Simulation summary

We ran DFT (r2SCAN) on SrPdCu4 (F-43m) and found that its volume is 15 Å^3/atom.
We ran DFT (r2SCAN) on B2Ir5MgTi2 (P4/mbm, no. 127) and found that its volume is 13 Å^3/atom.
When C2CaK2O6 (R-3m) is measured, the volume is 13.83 Å³/atom (diffraction). When C2CaK2O6 (R-3m, no. 166) is calculated with HSE06+D3, the volume is 13 Å^3/atom.
When TiNbCu3Al (Amm2) is calculated with DFT (r2SCAN), the volume is 14 Å^3/atom.
We ran MACE-MPA-0 (machine-learned potential) on Ni3Ti5 (P4/mmm, no. 123) and found that its volume is 14 Å^3/atom.
When Mg2Pb5S5Se2 (Cm) is calculated with DFT (r2SCAN), the volume is 25 Å^3/atom.
When LaO6PdSb (P312, no. 149) is calculated with DFT (r2SCAN), the volume is 14 Å^3/atom.
We ran DFT (r2SCAN) on AlCa3P3 (Pnma, no. 62) and found that its volume is 23 Å^3/atom.
When NiRhSc2 (P4/mmm, no. 123) is calculated with DFT (PBEsol), the volume is 16 Å^3/atom.
We ran DFT (PBEsol) on B2Ni2Y (C2/c, no. 15) and found that its volume is 12 Å^3/atom.
We ran DFT (r2SCAN) on PdCuP (F-43m) and found that its volume is 14 Å^3/atom.
When Cl6CsFeMn (P-31m, no. 162) is calculated with DFT (PBEsol), the volume is 29 Å^3/atom.
Experiment gives AsCuMg (P4/nmm) a volume of 16.31 Å³/atom (diffraction). When AsCuMg (P4/nmm, no. 129) is calculated with DFT (r2SCAN), the volume is 16 Å^3/atom.
When Hg2GePbBi4 (I-4) is calculated with DFT-LDA, the volume is 35 Å^3/atom.
When C5Si2Ta2W (R3m, no. 160) is calculated with DFT (r2SCAN), the volume is 12 Å^3/atom.
When C8H20N2O2Sn (Aea2) is calculated with r²SCAN+rVV10, the volume is 9 Å^3/atom.
We ran hybrid DFT (HSE06) on C4FeLuMn3Sc (C2, no. 5) and found that its volume is 11 Å^3/atom.
We ran DFT (r2SCAN) on Ga3PtSi2Y3 (P-62m, no. 189) and found that its volume is 19 Å^3/atom.
We ran BLYP on Au5Ge (C2/m) (remark: doubtful: it relaxed to a cell whose proportions differ from the given one's by over 8%) and found that its volume is 19 Å^3/atom.
When HgRbSnTe3 (Cmcm, no. 63) is calculated with r²SCAN+rVV10, the volume is 34 Å^3/atom.
When Ba(OH)I (barium hydroxide iodide) (Pnma, no. 62) is calculated with DFT (r2SCAN), the volume is 25 Å^3/atom.
We ran r²SCAN+rVV10 on Cu3HfZr2 (P4/mmm, no. 123) and found that its volume is 17 Å^3/atom.
When GeRh5Sn2 (Pbam, no. 55) is calculated with DFT (r2SCAN), the volume is 15 Å^3/atom.
We ran DFT (r2SCAN) on AlBaZn2 (Cmcm, no. 63) and found that its volume is 25 Å^3/atom.